DFT results

We ran r²SCAN+rVV10 on HNO3 (Cmc21) and found that its calculated band gap is 3.99 eV.
We ran HSE06 on Li7N2I (Fd-3m) and found that its calculated band gap is 3.01 eV.
We ran HSE06 on LaRh(BO3)2 (R-3) and found that its calculated band gap is 3.82 eV.
When VSbO5 (C2/c) is calculated with r²SCAN+rVV10, the calculated band gap is 2.36 eV.
When Cs2TlAlF6 (Fm-3m) is calculated with PBE, the calculated band gap is 5.65 eV.
We ran PBEsol on chalcopyrite cadmium tin arsenide and found that its calculated band gap is 0.00 eV. When CdSnAs2 (I-42d) is measured, the band gap is 0.26 eV (chalcopyrite).
When orthorhombic distrontium silicide is calculated with HSE06, the calculated band gap is 0.81 eV.
We ran PBEsol on a sheet of BP (P63/mmc) (3 layers) (remark: doubtful: the gap is so narrow that the bands may be crossed or inverted) and found that its calculated band gap is 0.13 eV. Measurements on bulk BP (F-43m) find a band gap of 2.2 eV (powder, optical spectroscopy).
When Na2Te (Fm-3m) is calculated with GW (G0W0 from PBE), the calculated band gap is 3.50 eV.
When Cs2SbO6P (Cmcm) is calculated with HSE06, the calculated band gap is 4.39 eV.
When BaAg2PbS3 (P2/m) is calculated with HSE06, the calculated band gap is 1.78 eV.
We ran HSE06 on BaN3I (P21/m) and found that its calculated band gap is 4.06 eV.
When ordered Hf0.25Zr0.75O2 (P-4m2) (+2.4% uniaxial deformation along [110], cell otherwise fixed) is calculated with r2SCAN, the calculated band gap is 4.43 eV.
When coloradoite (mercury telluride) (at a pressure of 8 GPa) is calculated with optB88-vdW, the calculated band gap is 0.00 eV. Experiment gives HgTe (zincblende, F-43m) at ambient pressure a band gap of 0.0 eV (298 K, zero-gap, direct).
We ran GLLB-SC on the (10-10) surface plane of SrNaAs (P-62m) (13.5 Å slab) and found that its calculated band gap is 2.17 eV.
When calcium cyanamide (P63/mmc) is calculated with HSE06, the calculated band gap is 4.80 eV.
We ran r2SCAN on Cu2KO4 (Cmmm) and found that its calculated band gap is 0.00 eV.
We ran PBEsol on NiAs-type CuSn (P63/mmc) (uniaxial [0001] strain of +2%) and found that its calculated band gap is 0.00 eV.
We ran HSE06 on rubidium borohydride (F-43m) and found that its calculated band gap is 7.09 eV.
When strontium selenite (P21/m) is calculated with HSE06, the calculated band gap is 5.11 eV.
When the (0001) surface plane of tin dioxide (P3221) (10.4 Å slab) is calculated with HSEsol, the calculated band gap is 3.32 eV. Experimentally, bulk SnO2 (phase not stated) has a band gap of 3.6 eV (bulk, approximate).
When germanium arsenide (R3m) is calculated with HSE06, the calculated band gap is 0.00 eV. In the lab, GeAs (monoclinic layered, C2/m) shows a band gap of 0.8 eV (single crystal, 77 K, scanning tunnelling spectroscopy).
We ran HSE06 on ordered CsBr2.5Cl0.5 (P21/m) and found that its calculated band gap is 3.37 eV.
When SrTi(BO3)2 (R-3c) is calculated with HSE06, the calculated band gap is 4.92 eV.